## Ta₂Co₃S₈ (Pbam, No. 55)
r²SCAN results
D(EF): 0.21 per eV per atom

## In₄As₃P (P-43m, No. 215), In 3d core level, reference: indium, in space group 139
r²SCAN results
core-level binding energy referenced to the VBM: 443.90 eV
XPS chemical shift: 0.00 eV
initial-state contribution to the core-level shift: -0.53 eV
screening correction to the initial-state core-level shift: 0.53 eV

## spinel MnCr2S4 (Fd-3m)
MS2 results
average volume per atom: 18.3 Å³ per atom
lab value: volume 18.45 Å³/atom (diffraction)

## amorphous B54Si31Ti15 oxide
r2SCAN+rVV10 results
remark: a learned potential made the glass
mass density: 2.28 g cm⁻³

## Ag₃Cu₂Sr (P6/mmm, No. 191)
r²SCAN results
Sr 4d contribution to N(EF) in states per eV per Sr atom: 0.64
Cu 3d contribution to N(EF) in states per eV per Cu atom: 0.073
Ag 4d contribution to N(EF) in states per eV per Ag atom: 0.067

## SnTl₂MgTe₄ (I-42m, No. 121), tin-site aluminum, 1 of 4 replaced
r²SCAN results
lattice constant a: 8.568 angstrom
cell length c: 7.194 angstrom
mean dopant-site bond length (CN = 4): 2.654 angstrom
relative change in volume per atom: -2.253 %

## NH₄NaPO₃F·H₂O (Pc, No. 7)
r2SCAN and r2SCAN+rVV10 results
remark: signs depend on the cell's orientation
electro-optic tensor element r51: -0.43 pm/V
electro-optic tensor element r53: -0.10 pm/V
electro-optic tensor element r13: 0.05 pm/V
electro-optic tensor element r62: 0.00 pm/V

## Cs₆OTeS (P3m1, No. 156)
HSE06+BSE results
Eb^exc of the direct-exciton ground state: 0.658 eV

## C₃₄H₃₀N₄S₂ (P-1, No. 2)
r2SCAN+D3(BJ) results
longest H–neighbour distance in the first coordination sphere: 1.097 angstrom

## Ti₁₀Si₃As₃ (P-62m, No. 189)
r²SCAN results
real part of the dielectric function at 633 nm: 1.5
imaginary dielectric function ε2(633 nm): 18

## Hf₃ScN₄ (R-3m, No. 166)
DFT-LDA results
average volume per atom: 11.1 Å³ per atom

## RhMnTi₄ (P4/mmm, No. 123)
r²SCAN results
average interband dielectric loss factor ε″ over the 800–2500 nm band: 44

## C6H11Cl2N3O10 (P-1)
r2SCAN+rVV10 shifted to the HSE06 gap results
real part of the refractive index at 589 nm with the electric field 35° off the b axis: 1.53
refractive index n at 40° from [100] (λ = 589 nm): 1.74
index of refraction at 589 nm for light polarized 23° from the c-axis: 1.75

## GaZn₂Ag₃ (Cmcm, No. 63)
r²SCAN results
volume-normalised absorption cross-section of a small spherical particle in water over 400–700 nm: 9.0 μm²/μm³
volume-normalised absorption cross-section of a small spherical particle in water over 700–1350 nm: 2.1 μm²/μm³

## Mg6PdIn3 (P21/m)
r2SCAN+rVV10 results
elongation of the Wulff shape: 1.02
particle flatness (Wulff model): 1.052
fraction of the Wulff shape covered by the predominant {hkl} family: 34 %
average surface energy of the equilibrium crystal shape: 0.77 J/m²
formation energy of a 5-nanometer particle: -0.093 eV per atom
Wulff shape sphericity Ψ: 0.93

## Fe2Co4AlGe (P4/mmm), (112) surface
r²SCAN results
WF: 4.67 eV